{"compound": "epsilon-AuSn2", "method": "r2SCAN", "bulk modulus B_0 [GPa]": 67}
{"compound": "tetragonal Ag2CdO4", "space_group": "I4_1/a, no. 88", "system": "hydrogen interstitial, in equilibrium with the phases into which the crystal would decompose", "method": "r2SCAN with HSE06 band edges", "remark": "further charges may be stable", "formation energy E_f of the defect with charge +1 for a Fermi level at the top of the valence band [eV]": -0.79}
{"compound": "amorphous SiB7.273N0.818 (1.850 g/cm3)", "method": "r2SCAN+rVV10", "remark": "a learned potential made the glass", "harmonic c_V at 100 K [J/(g K)]": 0.234, "harmonic c_V at 150 K [J/(g K)]": 0.461, "harmonic c_V at 200 K [J/(g K)]": 0.686, "harmonic c_V at 250 K [J/(g K)]": 0.886, "harmonic c_V at 300 K [J/(g K)]": 1.05, "harmonic c_V at 400 K [J/(g K)]": 1.31}
{"compound": "hexagonal BiMg14Mn", "space_group": "P-6m2, no. 187", "system": "magnesium-site calcium (next to 2 Bi and 10 Mg), 1 in 42", "method": "HSE12s", "N(E) within ~0.4 eV of E_F [states/eV per atom]": 0.388, "degree of spin polarisation around E_F [%]": -8.51, "total spin magnetic moment of the cell [μB]": 14.03, "max. atomic spin moment m_s [μB]": 4.787}
{"compound": "Ru3IrO8", "space_group": "Immm", "method": "r2SCAN", "O a-axis RMS displacement at 298 K [Å]": 0.057, "O rms displacement from equilibrium along b, ⟨u_b²⟩^(1/2), at 298 K [Å]": 0.066, "square root of the c-axis mean-square displacement (MSD) of O at 298 K [Å]": 0.066}
{"compound": "MgMoRu2", "space_group": "Fm-3m", "system": "99Ru Mössbauer spectrum", "method": "r2SCAN", "Ru isomer shift relative to Ru metal [mm/s]": -0.13, "Ru quadrupole coupling constant [mm/s]": 0.00}
{"compound": "tetragonal CuP2U", "space_group": "I4/mmm, no. 139", "method": "r2SCAN", "average Bader volume per U atom [Å³]": 19.1, "average Bader volume per Cu atom [Å³]": 11.6, "average Bader volume per P atom [Å³]": 18.7}
{"compound": "trigonal STe5Zn6", "space_group": "P3m1, no. 156", "system": "-3% biaxial strain in the (10-10) plane", "method": "PET-OMat-S (machine-learned potential)", "volume [A^3/atom]": 27.0}
{"compound": "tetragonal BaF4Sr", "space_group": "I4_1/amd, no. 141", "system": "holes", "method": "r2SCAN+SOC", "remark": "The holes are so heavy that they may hop rather than move in bands, which the calculation assumes", "highest power factor normalised by the relaxation time at 300 K [×10¹⁰ W/(m K² s)]": 20, "highest power factor normalised by the relaxation time at 600 K [×10¹⁰ W/(m K² s)]": 18, "highest power factor normalised by the relaxation time at 900 K [×10¹⁰ W/(m K² s)]": 17}
{"compound": "ScZnIn", "space_group": "P63mc", "method": "r2SCAN", "g(E_F) [per eV per atom]": 0.18}
{"compound": "tetragonal F5NaSn2", "space_group": "P4_2/nbc, no. 133", "lab value": "volume 17.40 Å³/atom (diffraction)", "method": "r2SCAN", "volume [A^3/atom]": 17.2}
{"compound": "tetragonal K2O12P4Sr", "space_group": "I-4, no. 82", "method": "r2SCAN", "average self-force constant of K [N/m]": 33, "average self-force constant of Sr [N/m]": 124, "average self-force constant of P [N/m]": 1033, "average self-force constant of O [N/m]": 378}
{"compound": "orthorhombic AgSSb", "space_group": "Pnma, no. 62", "system": "electron transport", "method": "r2SCAN+SOC", "remark": "The undoped crystal's own electrons and holes change the coefficient by 10 μV/K or more up to 10¹⁸ per cm³ at 300 K, up to 10¹⁹ at 600 K and up to 10²⁰ at 900 K, and the second set's often at heavier doping and lower temperature too. Those values hang on the gap, and on giving electrons and holes the same relaxation time. r2SCAN usually makes a gap too narrow", "S at carrier concentration 1e+18 cm⁻³ and T = 900 K [uV/K]": -72, "S at carrier concentration 1e+19 cm⁻³ and T = 900 K [uV/K]": -128, "S at carrier concentration 1e+20 cm⁻³ and T = 900 K [uV/K]": -220, "S at carrier concentration 1e+21 cm⁻³ and T = 900 K [uV/K]": -72}
{"compound": "rhombohedral CuISe3", "space_group": "R-3m, no. 166", "method": "r2SCAN+rVV10", "shear modulus G [GPa]": 14.2, "elastic modulus [GPa]": 36.0, "ν": 0.26, "crystallographic density D_x [g/cm^3]": 5.26, "incompressibility K [GPa]": 22.7, "universal anisotropy index A^U": 0.78}
{"compound": "tetragonal Ag3CaSc2", "space_group": "P4/mmm, no. 123", "method": "r2SCAN", "maximum ρλ over the transport axes [×10⁻¹⁶ Ω m²]": 18.0}
{"compound": "tetragonal LaMg2RhSr", "space_group": "P4/mmm, no. 123", "method": "r2SCAN", "magnitude of C_Q(La) [MHz]": 17.1, "highest ν_NQR(La) [MHz]": 3.65, "EFG V_zz (Mg) [×10²¹ V/m²]": -3.21, "Mg quadrupolar asymmetry parameter η_Q": 0.26, "magnitude of C_Q(Mg) [MHz]": 15.4, "highest ν_NQR(Mg) [MHz]": 4.57}
{"compound": "monoclinic BiKO2", "space_group": "C2/c, no. 15", "system": "+3% biaxial strain in the (010) plane", "method": "PBEsol", "static dielectric constant ε_0": 16.8}
{"compound": "Ag2MgSiSe4", "space_group": "I-4", "method": "r2SCAN+rVV10", "crystallographic density D_x [g/cm^3]": 4.90, "energy relative to competing phases [meV per atom]": 32, "atomisation energy per atom [eV per atom]": 3.56}
{"compound": "orthorhombic CsCu3S5Sc2", "space_group": "Cmcm, no. 63", "method": "r2SCAN", "calculated band gap [eV]": 1.31}
{"compound": "rhombohedral Ca2GaRh3", "space_group": "R-3m, no. 166", "method": "r2SCAN", "R at λ = 450 nm [%]": 58, "R at λ = 550 nm [%]": 64, "R at λ = 633 nm [%]": 63, "R at λ = 650 nm [%]": 62}
{"compound": "tetragonal Ni2PdRu", "space_group": "P4/mmm, no. 123", "method": "r2SCAN", "intraband plasma frequency [eV]": 5.56, "rms band velocity at the Fermi level [×10⁵ m/s]": 4.32, "electrical resistivity times electron MFP [×10⁻¹⁶ Ω m²]": 7.50, "minimum plasma frequency [eV]": 4.60, "largest principal plasma frequency [eV]": 5.98, "resistivity scaling figure of merit ρλ for the best axis [×10⁻¹⁶ Ω m²]": 6.44}
{"compound": "WMo2Se3Te3", "space_group": "Cm", "system": "sheet, 2 layers", "method": "vdW-DF-cx", "remark": "doubtful", "directionally averaged hole effective mass (harmonic mean) [m_e]": 0.631}
{"compound": "tetragonal AlY8", "space_group": "I4/mmm, no. 139", "method": "r2SCAN", "intraband plasma frequency [eV]": 1.51, "rms band velocity at the Fermi level [×10⁵ m/s]": 1.60, "electrical resistivity times electron MFP [×10⁻¹⁶ Ω m²]": 36.7, "minimum plasma frequency [eV]": 1.35, "largest principal plasma frequency [eV]": 1.78, "resistivity scaling figure of merit ρλ for the best axis [×10⁻¹⁶ Ω m²]": 26.6}
{"compound": "Na3Ir3Se5S", "space_group": "Cm", "method": "r2SCAN+SOC", "excess enthalpy over a mechanical mixture of R-3m NaIrS2 and R-3m NaIrSe2 [meV per atom]": 5.738}
{"compound": "Cs3Sr2UO6", "space_group": "C2/m", "method": "r2SCAN+U", "2p orbital population per O atom (occupied states)": 5.1, "centroid of the occupied O 2p PDOS (E_VBM = 0) [eV]": -2.48}
{"compound": "Sr2MgBiSb", "space_group": "Cmc21", "system": "at 300 K", "method": "r2SCAN+rVV10", "wavenumber below which vibrational modes carry 50% of the heat current [cm⁻¹]": 32, "wavenumber below which vibrational modes carry 90% of the heat current [cm⁻¹]": 82}
{"compound": "monoclinic CuF2O3W", "space_group": "P2_1/m, no. 11", "method": "r2SCAN", "hole effective mass along the a axis [m_e]": 5.9, "hole eff. mass (b direction) [m_e]": 17}
{"compound": "LuBiO3", "space_group": "R-3", "method": "HSE06", "electronic dielectric constant": 4.77, "refractive index n": 2.18, "double refraction": 0.060, "below-bandgap Fresnel reflectance": 0.138, "electronic polarizability [Å³ per formula unit]": 9.89}
{"compound": "rhombohedral GaMg2O6Sb", "space_group": "R3, no. 146", "method": "r2SCAN", "remark": "signs depend on the cell's orientation", "ionic contribution to the electro-optic coefficient r13 [pm/V]": -1.46, "ionic contribution to the electro-optic coefficient r33 [pm/V]": -0.47, "ionic contribution to the electro-optic coefficient r51 [pm/V]": 0.20, "ionic contribution to the electro-optic coefficient r11 [pm/V]": -0.14, "ionic contribution to the electro-optic coefficient r22 [pm/V]": 0.10, "ionic contribution to the electro-optic coefficient r41 [pm/V]": 0.13}
{"compound": "BeHg3S4", "space_group": "P-43m", "method": "r2SCAN", "volume [A^3/atom]": 22.6}
{"compound": "olivine-type Ca2S4Sn", "system": "at 600 K", "method": "r2SCAN+rVV10", "lattice thermal conductivity along the a axis within a single 100 nm grain [W/(m·K)]": 1.0, "b-axis κ_ph within one 100 nm crystallite [W/(m·K)]": 1.5, "lattice contribution to the thermal conductivity along c within one grain of size 100 nm [W/(m·K)]": 1.6}
{"compound": "monoclinic CoFe3", "space_group": "P2/m, no. 10", "method": "r2SCAN", "400–700 nm absorption cross section per volume of a sphere in water in the small-particle limit [μm²/μm³]": 15, "700–1350 nm absorption cross section per volume of a sphere in water in the small-particle limit [μm²/μm³]": 5.5}